Simulation summary

r2SCAN meta-GGA predicts that Ra2CaPaO6 in C2/m has an intraband plasma frequency of 1.23 eV, a r.m.s. Fermi speed of 1.27 ×10⁵ m/s, a figure of merit ρ$_{0λ}$ of 44.9 ×10⁻¹⁶ Ω m², a lowest plasma frequency ω$_{p}$ of 1.12 eV, a highest plasma frequency ω$_{p}$ in any direction of 1.28 eV and a ρ × λ (best axis) of 41.8 ×10⁻¹⁶ Ω m².

r2SCAN meta-GGA gives SrCaPt4Sb4 in P4mm a D(E) averaged from about 0.2 eV below to about 0.2 eV above E$_{F}$ of 0.485 states/eV per atom.

optB86b-vdW gives the tetragonal VNi$_{2}$Al$_{3}$ (110) surface in #123 (slab thickness = 7.8 Å) (remark: doubtful: it includes the strain energy of another functional's geometry) a surface energy of 2.0 J/m².

PET-OMat-S (machine-learned potential) gives the neutral germanium vacancy (VGe) in trigonal ordered Sn$_{0.125}$Ge$_{0.125}$Si$_{0.75}$ in #156 (32-atom supercell, referenced to the pure elements) a defect formation enthalpy ΔH$_{f}$ of 3.4 eV.

a hybrid's calculation of manganese's light (HSE06 ΔSCF on r²SCAN+U's structure, scaled to measurement) gives ZnAl2S4 in Fd-3m an E$_{em}$(Mn²⁺) of 2.1 eV.

r2SCAN meta-GGA gives Ba2ErNbO6 in Fm-3m (remark: has imaginary modes) an electronic part of the relative permittivity (ε$_{el}$) of 4.44, an index of refraction (n) of 2.11, a double refraction of 0.000, a normal-incidence reflectance below the band gap of 0.127, an optical polarizability of 19.0 Å³ per formula unit and a highest LO frequency of the IR-active modes of 701 1/cm.

DFT (PBEsol) predicts that rhombohedral InGa$_{3}$Al$_{3}$As$_{7}$ in #160 has a lowest zone-centre optic mode frequency (negative when imaginary) of 32.02 1/cm, a lattice thermal conductivity at 300 K, averaged over x, y and z of 16.99 W/mK, a phonon thermal conductivity κ$_{ph}$ in the plane normal to c at 300 K of 20.18 W/mK, a phonon thermal conductivity along the c-axis at 300 K of 10.62 W/mK and a mean phonon thermal conductivity κ$_{ph}$ at 300 K, excluding phonon-isotope scattering of 17.13 W/mK.

r²SCAN+U predicts that rhombohedral In$_{2}$AlMoO$_{6}$ in #146 has an rms atomic displacement of indium per Cartesian direction at 298 K of 0.062 Å, an rms atomic displacement of aluminum per Cartesian direction at 298 K of 0.062 Å, an rms atomic displacement of molybdenum per Cartesian direction at 298 K of 0.054 Å and an rms atomic displacement of oxygen per Cartesian direction at 298 K of 0.070 Å.

HSE06 + SOC gives orthorhombic BaMg$_{5}$Si$_{3}$ in #63 a σ/τ (undoped, 300 K) of 0.66 ×10¹⁸ per Ω m s, a σ/τ (undoped, 600 K) of 3.5 ×10¹⁸ per Ω m s and a σ/τ (undoped, 900 K) of 8.1 ×10¹⁸ per Ω m s.

r2SCAN meta-GGA gives Ca3GaN3 in Cmcm an average Bader charge of Ca of 1.44 e, an average Bader charge of Ga of 1.10 e and an average Bader charge of N of -1.81 e.

r2SCAN meta-GGA predicts that PdCu2Au in Fm-3m has an Im ε$_{inter}$ at ħω = 3 eV of 8.5 and an Im ε$_{inter}$ at ħω = 5 eV of 4.9.

r²SCAN+rVV10 gives orthorhombic Cd$_{2}$ZnSe$_{3}$ in #44 a main component V$_{zz}$ of the EFG tensor at Cd of -1.35 ×10²¹ V/m², an EFG asymmetry parameter η at the Cd site of 0.14, a main component V$_{zz}$ of the EFG tensor at Zn of -0.89 ×10²¹ V/m², an EFG asymmetry parameter η at the Zn site of 0.99, a size of the Zn NMR quadrupolar coupling C$_{Q}$ of 2.61 MHz and a position of the highest-frequency peak in the zinc NQR spectrum of 0.693 MHz.